Simulation summary

r2SCAN+U ΔSCF, scaled to measurement run on BaLa2ZnO5 [I4/mcm] finished: estimated lowest 4f→5d absorption energy of Ce³⁺ = 2.71 eV
PBEsol ΔSCF, scaled to measurement run on LaYS3 [Ibca] finished: estimated lowest 4f→5d absorption energy of Ce³⁺ = 2.91 eV
PBEsol ΔSCF, scaled to measurement run on Ba8ZnB6N12 [Fd-3m] (remark: in a strongly distorted host) finished: estimated lowest 4f→5d absorption energy of Ce³⁺ = 2.60 eV
r2SCAN+U ΔSCF, scaled to measurement run on CsSrH3 [Pm-3m] finished: estimated lowest 4f→5d absorption energy of Ce³⁺ = 2.41 eV
PBEsol ΔSCF, scaled to measurement run on Gd(C2H3O2)2(HCO2)·2H2O [P21/m] finished: estimated lowest 4f→5d absorption energy of Ce³⁺ = 3.65 eV
PBEsol ΔSCF, scaled to measurement run on LaGeBO5 stillwellite [P31] finished: estimated lowest 4f→5d absorption energy of Ce³⁺ = 4.28 eV